Simulation summary

Within DFT-PBEsol, perovskite KZnF3 (Pm-3m) is found to have a softest optical mode frequency at q = 0 (negative if unstable) of 120.1 cm^-1, a coefficient of linear expansion at 300 K averaged over the three principal axes of 14.11 10⁻⁶/K, a Grüneisen parameter at 300 K of 1.224, a molar heat capacity at constant pressure and 300 K of 114.65 J/(mol K) and a standard entropy at 298.15 K of 151.10 J/(mol K). In experiments on it, the linear thermal expansion coefficient is 15 10⁻⁶/K (295 K, X-ray diffraction).

rocksalt RbBr (No. 225) was studied in DFT-PBEsol, where its coefficient of linear expansion at 300 K averaged over the three principal axes equals 39.80 10⁻⁶/K, its Grüneisen parameter at 300 K equals 1.635, its molar heat capacity at constant pressure and 300 K equals 52.28 J/(mol K) and its standard entropy at 298.15 K equals 108.18 J/(mol K). Experimentally, it has a linear thermal expansion coefficient of 38 10⁻⁶/K (NaCl type), a Grüneisen parameter of 1.43 (NaCl structure, 298 K, thermal expansion data), a heat capacity of 52.84 J/(mol K) (298 K) and a standard entropy of 110 J/(mol K) (298 K).